Computed values

formula	space group	method	V/N [A^3/atom]	measured
C4H4I2	P-1	r2SCAN+D4	17	volume = 16.56 Å³/atom (90 K, diffraction)